{"compound": "Pt2Cu5Ni", "space_group": "I4/mmm", "system": "biaxial ε_∥ = +1%, (100) plane", "method": "r²SCAN", "remark": "without LO-TO splitting", "top zone-centre optical mode [cm-1]": 254}
{"compound": "NiTe", "space_group": "R-3m", "system": "+2% uniaxial strain along [1-100], other dimensions held", "method": "rVV10", "remark": "without LO-TO splitting", "top zone-centre optical mode [cm-1]": 227}
{"compound": "AlAgCu4", "space_group": "F-43m", "method": "PBEsol", "remark": "without LO-TO splitting", "top zone-centre optical mode [cm-1]": 362}
{"compound": "Rb2TeO2F4", "space_group": "I4/m", "system": "under uniaxial strain of -2.4% in the [001] direction", "method": "PBEsol", "remark": "without LO-TO splitting", "top zone-centre optical mode [cm-1]": 809}
{"compound": "Al3Ni2", "space_group": "Immm", "method": "PET-OMat-S (machine-learned potential)", "remark": "without LO-TO splitting", "top zone-centre optical mode [cm-1]": 368}
{"compound": "TiBi2Sb", "space_group": "Cmc21", "method": "HSE06", "remark": "without LO-TO splitting", "top zone-centre optical mode [cm-1]": 210}
{"compound": "CaSi2B2O8", "space_group": "Pnma", "method": "r²SCAN", "remark": "without LO-TO splitting", "top zone-centre optical mode [cm-1]": 1177, "experimental value": "highest zone-centre phonon = 1175 cm⁻¹ (Raman)"}
{"compound": "LiMnFeO4", "space_group": "Imma", "method": "r2SCAN+U", "remark": "without LO-TO splitting", "top zone-centre optical mode [cm-1]": 629}
{"compound": "PbSnSe2", "space_group": "P4/mmm", "system": "under biaxial strain of +1.6% in the (001) plane, other dimensions fixed", "method": "r²SCAN", "remark": "without LO-TO splitting", "top zone-centre optical mode [cm-1]": 89}
{"compound": "CdZn2SeTe2", "space_group": "P2", "system": "+2.4% uniaxial strain along [010]", "method": "LDA", "remark": "without LO-TO splitting", "top zone-centre optical mode [cm-1]": 204}
{"compound": "HfZrNbN3", "space_group": "P-6m2", "method": "PET-MAD-S 1.6 (machine-learned potential)", "remark": "without LO-TO splitting", "top zone-centre optical mode [cm-1]": 664}
{"compound": "Hf2RuCu", "space_group": "Fm-3m", "method": "r²SCAN", "remark": "without LO-TO splitting", "top zone-centre optical mode [cm-1]": 162}
{"compound": "La4Al2O", "space_group": "I4/mmm", "method": "HSE06", "remark": "without LO-TO splitting", "top zone-centre optical mode [cm-1]": 352}
{"compound": "Cs2SeI4", "space_group": "I4/mmm", "system": "cell parameters taken from Cs2TeI4", "method": "HSE06", "remark": "without LO-TO splitting", "top zone-centre optical mode [cm-1]": 137}
{"compound": "BaSnGeO5", "space_group": "C2/c", "method": "r²SCAN", "remark": "without LO-TO splitting", "top zone-centre optical mode [cm-1]": 817}
{"compound": "WTe2", "space_group": "R3m", "method": "r2SCAN+rVV10", "remark": "without LO-TO splitting", "top zone-centre optical mode [cm-1]": 244}
{"compound": "CaC2", "space_group": "P4_2/mnm", "method": "LDA", "remark": "without LO-TO splitting", "top zone-centre optical mode [cm-1]": 1952, "experimental value": "CaC2 (I4/mmm): highest zone-centre phonon = 1858 cm⁻¹ (Raman)"}
{"compound": "wolframite-type InTaO4", "method": "PBEsol", "remark": "without LO-TO splitting", "top zone-centre optical mode [cm-1]": 802, "experimental value": "highest zone-centre phonon = 829 cm⁻¹ (powder, Raman scattering)"}
{"compound": "sylvanite (AgAuTe4)", "method": "vdW-DF-cx", "remark": "without LO-TO splitting", "top zone-centre optical mode [cm-1]": 164, "experimental value": "highest zone-centre phonon = 158 cm⁻¹ (300 K, polarized Raman)"}
{"compound": "Ge2Sn4Se5Te", "space_group": "P3m1", "system": "under biaxial strain of -1.5% in the (11-20) plane, other dimensions fixed", "method": "PBEsol", "remark": "without LO-TO splitting", "top zone-centre optical mode [cm-1]": 173}
{"compound": "Nb4Au3", "space_group": "P6/mmm", "system": "on the lattice of Nb4Cu3", "method": "HSE06", "remark": "without LO-TO splitting", "top zone-centre optical mode [cm-1]": 364}
{"compound": "CsCl-type LaHg", "space_group": "Pm-3m", "method": "r²SCAN", "remark": "without LO-TO splitting", "top zone-centre optical mode [cm-1]": 77}
{"compound": "CuGaOTe", "space_group": "P4/nmm", "method": "PBEsol", "remark": "without LO-TO splitting", "top zone-centre optical mode [cm-1]": 537}
{"compound": "AsCl3", "space_group": "R-3", "system": "at 2 GPa", "method": "HSE06+D3", "remark": "without LO-TO splitting", "top zone-centre optical mode [cm-1]": 408}